Calculated properties

## orthorhombic CaYGa (Cmcm)
DFT-r2SCAN results
450 nm reflectance: 45 %
550 nm reflectance: 50 %
633 nm reflectance: 46 %
650 nm reflectance: 46 %

## hexagonal Rb2Se2 (P-62m), Rb-site vacancy (VRb), 3g (0.65, 0, 0.5)
r2SCAN+rVV10 with HSE06 band edges results
remark: further charges may be stable
zero-phonon transition energy for electron capture by the q = 0 defect: 0.68 eV
lattice relaxation energy for electron capture by the 0 charge state: 0.44 eV
average phonon energy for electron capture in charge state 0: 26 meV
lower-bound Huang-Rhys factor for capture of an electron by the defect with charge 0: 16.9
classical energy barrier to non-radiative electron capture by the defect in charge state 0: 0.03 eV

## Ag (110)–1L-Sb2Te3 interface
r2SCAN+rVV10 results
Wad (unrelaxed): 0.900 J/m²
vertical separation dz at the interface: 2.36 Å
WF of the contact: 4.20 eV
vacuum-level shift ΔE_vac upon sheet adsorption: 0.0130 eV

## Ba2LuSbO6 (Fm-3m)
r2SCAN0 results
remark: without LO-TO splitting
highest Γ-point phonon frequency: 799 cm^-1

## Pd2Si (P-62m)
DFT-PBE results
longitudinal elastic wave velocity: 5.13 km/s
shear sound velocity: 2.31 km/s
ΘD: 311 K
experiment: Debye temperature = 337 K (calorimetric, low-temperature specific heat)

## hexagonal RbVBr3 (P63cm)
r2SCAN+U+rVV10 results
E_hull: 0.0 meV/atom
mass per unit volume: 4.22 g/cm3

## Ag2NiPO4 (Pmn21)
r2SCAN+U results
occupation n_2p per O atom: 5.1
occupied O 2p band center relative to the Fermi level: -5.30 eV

## orthorhombic V2WMo3 (Cmmm)
DFT-r2SCAN results
optical absorption per unit volume of a small spherical particle in water between 400 and 700 nm: 10 μm²/μm³
optical absorption per unit volume of a small spherical particle in water between 700 and 1350 nm: 3.8 μm²/μm³

## orthorhombic Zr2AgAuHg4 (Amm2)
r2SCAN+SOC results
remark: doubtful: it includes the strain energy of another functional's geometry
formation energy from the elements: -0.2 eV atom⁻¹

## Ba2SrBi2 (Ibam)
r2SCAN+rVV10 results
size of the Sr NMR quadrupolar coupling CQ: 30.8 MHz
Sr NQR frequency ν_NQR (highest line): 5.03 MHz
Vzz at the Bi nucleus: -7.28 ×10²¹ V/m²
ηQ(Bi): 0.15
size of the Bi NMR quadrupolar coupling CQ: 74.3 MHz
Bi NQR frequency ν_NQR (highest line): 12.4 MHz

## tetragonal Cu2AuAsSe4 (I-42m)
DFT-r2SCAN results
remark: without LO-TO splitting
highest Γ-point phonon frequency: 229 cm^-1

## Mn4Ir2GaSi (P-4m2)
DFT-r2SCAN results
DOS(EF): 0.21 per eV per atom

## rhombohedral Y3ScO6 (R-3), Sc-on-Y antisite (ScY)
r2SCAN with HSE06 band edges results
remark: further charges may be stable
unpaired electron number in the q = +2 state: 0.00
unpaired electron number in the q = +1 state: 1
unpaired electron number in the q = 0 state: 0.00
unpaired electron number in the q = -1 state: 1

## tetragonal Ta2Al (I4/mmm)
DFT-HSE06 results
lowest optical phonon frequency at Γ (imaginary shown as negative): 140.8 cm^-1

## CuAg7 (R-3m)
DFT-r2SCAN results
average net Bader charge per Cu atom: 0.10 e
average net Bader charge per Ag atom: -0.01 e

## orthorhombic Cu12GaGe3 (Fmm2)
PET-OMAD-S (machine-learned potential) results
vt (polycrystal): 2.206 km/s
θD^el: 321.0 K

## AuTi2S4 (Fd-3m)
DFT-r2SCAN results
Curie point Tc: 153 K
molecular-field ordering temperature: 219 K
θCW: 219 K
width of the magnon spectrum: 350 meV

## glassy LaAlBaOx (La:Al:Ba = 61:29:10)
r2SCAN+rVV10 results
remark: a learned potential made the glass
clamped-ion relative permittivity: 3.75
static dielectric constant (electronic + ionic): 21.1

## monoclinic AlGaSb2O8 (P2), (001) plane strained biaxially by +1%
DFT-PBEsol results
εs: 13

## Ga8PAs7 (Cm)
DFT-r2SCAN results
unit-cell parameter a: 26.12 Å
b lattice parameter: 3.989 Å
cell length c: 6.910 Å

## hexagonal Ta2Co3Si (P63/mmc)
rMS-RPBEl results
formation energy from the elements: -0.5 eV atom⁻¹

## LaNiIr (Imma)
DFT-r2SCAN results
remark: metallic, and in good metals electrons carry most of the heat
electronic part of the thermal conductivity at 300 K derived from the electrical resistivity via the W–F law: 18 W/m·K
K/μ: 3.50
longitudinal sound velocity: 4.09 km/s
transverse wave speed cT: 1.86 km/s
Debye sound velocity vD: 2.10 km/s
ΘD: 240 K
theoretical minimum κL: 0.64 W/m·K

## monoclinic Na2CuP4O12 (C2/c)
DFT-r2SCAN results
cell volume per atom: 13 Å3/atom
experiment: volume = 12.63 Å³/atom (diffraction)

## orthorhombic CsNbB2O6 (Pmn21), O-site vacancy (VO), Wyck. 2a, frac. coords. 0 0.94 0.39, most defect-favoring growth limit
r2SCAN with HSE06 band edges results
remark: further charges may be stable
formation energy for EF in the middle of the band gap: -1.50 eV